DFT results

LDA gives a sheet of In2Te3 (two layers, parallel, Te over Te) a density of states within about 0.2 eV of the Fermi energy of 0.453 states/eV per atom.
G₀W₀@r2SCAN (with r2SCAN's spin-orbit coupling added) predicts that Sr<sub>2</sub>LuSbO<sub>6</sub> (R-3) has a theoretical lowest direct energy gap at the G0W0 level including spin–orbit interaction of 6.19 eV and a lowest direct bandgap relative to the fundamental bandgap (one-shot GW with spin-orbit interaction) of 0.13 eV.
GGA-PBE gives delafossite silver ferrite (R-3m) a total magnetic moment per atom of 0.00 μB/atom.
RPBE gives NbTa2C3 (I4/mmm) (on the lattice of ZrTa2C3) a density of states within about 0.2 eV of the Fermi energy of 0.308 states/eV per atom.
r²SCAN gives NaGa<sub>3</sub>P<sub>2</sub>S<sub>2</sub> (P-4m2) a crystallographic density D<sub>x</sub> of 3.40 g/cm³, an energy above the convex hull of competing phases of 36 meV atom⁻¹ and a cohesive energy per atom of 3.58 eV per atom.
r²SCAN predicts that LaRe<sub>2</sub>Ga<sub>2</sub>C (lanthanum rhenium gallium carbide) (P4/mmm) has a theoretical band gap of 0.00 eV.
r²SCAN predicts that WPo3O9 (R-3) has a total magnetic moment per atom of 0.00 μB/atom.
an optimally tuned hybrid (PBE-based, with a spin-orbit correction) predicts that AgAuSe (silver gold selenide) (Cmcm) has a theoretical energy difference ΔE<sub>g</sub> between the smallest direct and fundamental band gaps using the optimally tuned (OT) hybrid of 0.08 eV.
GGA-PBE gives MgFe<sub>2</sub>O<sub>4</sub> (magnesium ferrite) (R3m) a total magnetic moment per atom of 0.00 μB/atom. When MgFe2O4 (spinel, Fd-3m) is measured, the saturation moment per atom is 0.157 μB.
GGA-PBEsol gives Pt<sub>2</sub>Si (diplatinum silicide) (I4/mmm) (+3% isotropic strain within the (001) plane) a mean atomic volume of 15.3 Å³ per atom. Experimentally, unstrained Pt2Si (I4/mmm) has a volume of 15.49 Å³/atom (diffraction).
r²SCAN gives Ga<sub>3</sub>AlO<sub>6</sub> (gallium aluminum oxide) (R3) an electron band mass of 0.31 m_0.
r²SCAN predicts that ScWBe2B2 (P-3m1) has a compression modulus of 191 GPa.
rVV10 gives a two-dimensional (2D) nanosheet of SnCuO<sub>2</sub> (tin copper oxide) (P4mm) (4-layer) a cleavage energy E<sub>cl</sub> of 0.42 J/m².
r2SCAN+U gives Cs<sub>2</sub>NbVBr<sub>6</sub> (cesium niobium vanadium bromide) (P-3m1) a theoretical smallest direct band-gap energy E<sub>g</sub>,dir of 1.80 eV.
GGA-PBEsol predicts that Cd<sub>3</sub>ZnS<sub>4</sub> (cadmium zinc sulfide) (P-4m2) has a mean atomic volume of 23.3 Å³ per atom.
r2SCAN+rVV10 gives KLiSiF<sub>6</sub> (F-43m) a frequency of the lowest Γ-point optical mode of 110 cm^-1 and a highest phonon frequency at Γ with the non-analytical term correction of 812 cm^-1.
GGA-PBE gives cubic perovskite BaMoO<sub>3</sub> (Pm-3m) a mean atomic volume of 13.4 Å³ per atom.
PET-OMAD-S+D3(BJ) (machine-learned potential) predicts that a sheet of Zr2Sn2S5Se3 (Pm) (2 layers) has a cleavage energy E<sub>cl</sub> of 0.61 J/m².
GGA-PBEsol predicts that GaBPSb (P3m1) (+3% isotropic strain within the (0001) plane) has a wavenumber of the lowest-lying optical phonon at the Brillouin zone centre (negative if imaginary) of 70.71 cm^-1, a lattice thermal conductivity (κ<sub>xx</sub> + κ<sub>yy</sub> + κ<sub>zz</sub>)/3 at 300 K of 52.58 W/(m K), a κ<sub>lat</sub> ⊥ c at 300 K of 56.79 W/(m K), a lattice contribution to the c-axis thermal conductivity at 300 K of 44.16 W/(m K) and a mean κ<sub>lat</sub> of the monoisotopic crystal at T = 300 K of 55.40 W/(m K).
r²SCAN gives C16 Zr2Ni (I4/mcm) a density of states within about 0.4 eV of the Fermi energy of 1.054 states/eV per atom.
MACE-MPA-0 (machine-learned potential) predicts that NaIn (Fd-3m) (remark: without LO-TO splitting) has a highest-frequency Γ mode without LO–TO splitting of 161 cm^-1.
r²SCAN predicts that CsMn<sub>2</sub>AsS (I4mm) has a maximum local moment m<sub>max</sub> of 3.96 μ_B, a μ_0M_s of 0.00 T and an energy by which FM order is favored over the best competing order of -442 meV per magnetic atom.
r2SCAN+rVV10 gives K<sub>4</sub>S<sub>3</sub> (potassium sulfide) (R-3m) a formation energy from the elements of -1.10 eV per atom.
LDA gives fluorite-type cobalt disilicide (Fm-3m) a wavenumber of the lowest-lying optical phonon at the Brillouin zone centre (negative if imaginary) of 344.5 cm^-1.
HSE06 predicts that Tl<sub>2</sub>HfS<sub>3</sub> (thallium hafnium sulfide) (P2<sub>1</sub>/m) has a theoretical smallest direct band-gap energy E<sub>g</sub>,dir of 1.82 eV.
VASP (PBEsol with hybrid band edges) gives WS2, doped with 10^19 cm⁻³ Ta, grown at 900 °C with anion share 0.6 a log10 of the hole concentration in cm⁻³ of 17.64, an acceptor ionization energy of 0.203 eV and a thermodynamic supersaturation of -0.799 eV.
TPSS gives intermetallic AuAgAl (R3m) (fixed AuAgIn cell) a density of states within about 0.2 eV of the Fermi energy of 0.331 states/eV per atom.
r²SCAN predicts that BaMg<sub>15</sub>Se<sub>16</sub> (barium magnesium selenide) (I-43m) has a crystallographic density D<sub>x</sub> of 3.35 g/cm³, an energy above the convex hull of competing phases of 47 meV atom⁻¹ and a cohesive energy per atom of 3.61 eV per atom.
GGA-PBEsol gives CsRbSe (P4/nmm) a crystallographic density D<sub>x</sub> of 4.02 g/cm³.
LDA gives the Cu2Sb-type manganese aluminum germanide(001) surface (P4/nmm) (film 11.7 angstroms in thickness) a work function φ of 4.73 eV.
r²SCAN predicts that La<sub>3</sub>ZrO (lanthanum zirconium oxide) (Pm-3m) (non-spin-polarized) has a crystallographic density D<sub>x</sub> of 6.60 g/cm³, a cohesive energy per atom of 5.20 eV per atom and a DOS at the Fermi level of 0.966 per eV per atom.
r2SCAN+rVV10 predicts that CsK4SbTe (P4/mmm) has a total magnetic moment per atom of 0.00 μB/atom.